First-principles data

With PBEsol, we obtain for the neutral O vacancy (2-fold site) in sanmartinite (zinc tungstate) (supercell of 24 atoms) a largest spin moment on one atom of 0.398 μB. Calculations on Sc4SeN3 in Pm-3m with PBE yield a bulk modulus of 149 GPa. With r2SCAN, we obtain for BaAgPS4 in I-4 a magnetic moment of 0.00 μB per atom. Measurements on unstrained YS (cubic, Fm-3m) find a density of 4.92 g/cm³. Calculations on B1 yttrium monosulfide (-1% strain applied along the [110] axis) with PBEsol yield a density of 4.947 g/cm³, a mean distance to the nearest neighbour of 2.727 Å, a shortest distance from S to its first shell of neighbours of 2.727 Å, a longest distance from S to its first shell of neighbours of 2.731 Å and a mean transverse strain of 0.390 %. Calculations on Sr3C2N4Te in P-3m1 with r2SCAN yield a theoretical band gap of 1.36 eV. With r2SCAN, we obtain for PtNi2Mn in I4/mmm a density of 12.10 g/cm³, a cohesive energy of 4.83 eV/atom and a states at Fermi level of 0.799 per eV per atom. With r2SCAN, we obtain for Ga2Ti4C3 in R-3m a magnetic moment of 0.00 μB per atom. With PBE, we obtain for Ni5Sc3B2 in P4/mbm a formation energy of -0.51 eV per atom. With GFN1-xTB (tight binding), we obtain for zinc-blende boron arsenide (biaxially strained by +3% in the (001) plane) a hole mass (harmonic mean over directions) of 0.191 m_e, an energy relative to the unstrained cell of 22.18 meV/atom and a mean in-plane stress, positive in tension of 8.629 GPa. Calculations on Hf3Fe4LuO12 in P2_1/m with r2SCAN+U yield a density of 8.92 g/cm³ and an energy above competing phases of 70 meV/atom. Measurements on ZnCuKTe2 (tetragonal, I4/mmm) find a density of 5.172 g/cm³ (X-ray density). Calculations on ZnCuKTe2 in Cm with r2SCAN+rVV10 yield a density of 5.28 g/cm³ and a cohesive energy of 2.97 eV/atom. With r2SCAN, we obtain for CuRbSe in P4/nmm a magnetic moment of 0.00 μB per atom. Measurements on NaInS1.5Se0.5 (alloy, R-3m) find a band gap of 2.89 eV (optical reflectance). Calculations on Na2In2SeS3 in Cm with PBEsol yield a theoretical band gap of 1.39 eV. Calculations on CaRu6B4 in P-6m2 with PBE yield a bulk modulus of 237 GPa. Calculations on VNbScB6 in P-6m2 with r2SCAN yield a bulk modulus of 244 GPa. Experimentally, YCu5 (P6/mmm) has a volume of 14.76 Å³/atom (diffraction). Calculations on CaCu5-type YCu5 in P6/mmm with AM05 yield a volume of 14.2 Å³ per atom.